Within a dielectric-dependent hybrid + SOC, the interface of KNbO3 with KTa0.25Nb0.75O3 on a (001) KTa0.25Nb0.75O3 substrate (remark: this method failed a lab check: barrier for electrons) is found to have a conduction band offset (KTa0.25Nb0.75O3 relative to KNbO3) of 0.0824 eV.
Within r2SCAN, a (0001)-oriented surface of C3InZr4 (space group P6_3/mmc) is found to have an E_surf of 1.8 J m-2.
A (10-11)-oriented surface of CaO3V (space group R-3c) (outermost layer half a layer of CaO, subsurface O) was studied in r2SCAN, where its outward displacement of the outermost Ca atoms relative to the slab centre equals -0.02 Å and its outward displacement of the outermost O atoms relative to the slab centre equals -0.38 Å.
PtSiSr (space group P2_13) was studied in r2SCAN, where its ωp equals 2.7 eV, its root-mean-square Fermi velocity equals 0.62 ×10⁶ m/s, its logarithmic moment ωln of the Eliashberg function equals 16 meV, its α²F(ω)/ω-weighted RMS phonon energy equals 24 meV, its λ⟨(ħω)²⟩ equals 94 meV² and its energy below which phonons contribute 50% of the EPC constant λ equals 15 meV.
Within HSE06 + SOC, conduction electrons in AgO5TiV (space group C2/c) is found to have a Seebeck coefficient at room temperature and a carrier concentration of 1e+18 cm⁻³ of -519 μV K⁻¹, a Seebeck coefficient at room temperature and a carrier concentration of 1e+19 cm⁻³ of -324 μV K⁻¹, a Seebeck coefficient at room temperature and a carrier concentration of 1e+20 cm⁻³ of -158 μV K⁻¹ and a Seebeck coefficient at room temperature and a carrier concentration of 1e+21 cm⁻³ of -53 μV K⁻¹.
Within r2SCAN, AlCr4S8Zn (space group F-43m) (temperature: 600 K) is found to have a cubic anharmonic force as a percentage of the harmonic force at classical thermal displacements of 25, a four-phonon scattering as a percentage of all scattering of heat-carrying phonons of 7 and a Wigner coherence term as a percentage of total κL of 5.
CaNi2Sm2 (space group R-3m) was studied in r2SCAN (remark: 4f moments left out; the magnetic order is undecided), where its magnetization M equals 0.0 μB/atom.
GeP2Sb2SiZn2 (space group P1) (superlattice with a 3 + 3 repeat) was studied in MS0 (remark: doubtful: it includes the strain energy of another functional's geometry), where its ΔEf equals -0.1 eV/atom.
C6H8FNO2 (space group P4_1) was studied in r²SCAN+rVV10, where its principal EFG component Vzz at the N site equals -8.00 ×10²¹ V/m², its N-site field-gradient asymmetry parameter equals 0.55, its magnitude of the N quadrupole coupling constant equals 3.95 MHz, its highest N NQR frequency equals 3.51 MHz, its principal EFG component Vzz at the F site equals 27.2 ×10²¹ V/m² and its F-site field-gradient asymmetry parameter equals 0.04.
AuO6PtTe (space group C2/c) was studied in r2SCAN, where its size of the spin moment per gold atom with spin-orbit interaction included equals 0.41 Bohr magnetons.
EuO (space group Fm-3m) was studied in vdW-DF2, where its isotropic shear modulus equals 56.8 GPa, its polycrystalline Young's modulus E equals 141 GPa, its isotropic Poisson's ratio equals 0.237, its elastic stiffness constant C11 equals 176 GPa, its elastic stiffness constant C12 equals 45.6 GPa and its elastic stiffness constant C13 equals 45.6 GPa. Experiment gives it a C11 of 190 GPa (ultrasonic velocity) and a C12 of 42.5 GPa (single crystal, 78 K, ultrasonic velocities).
Cu2Hg2In2S3Te3 (space group P1) was studied in MACE-MPA-0 (machine-learned potential), where its polycrystalline transverse sound velocity equals 1.567 km s⁻¹ and its Debye temperature (elastic) equals 171.8 K.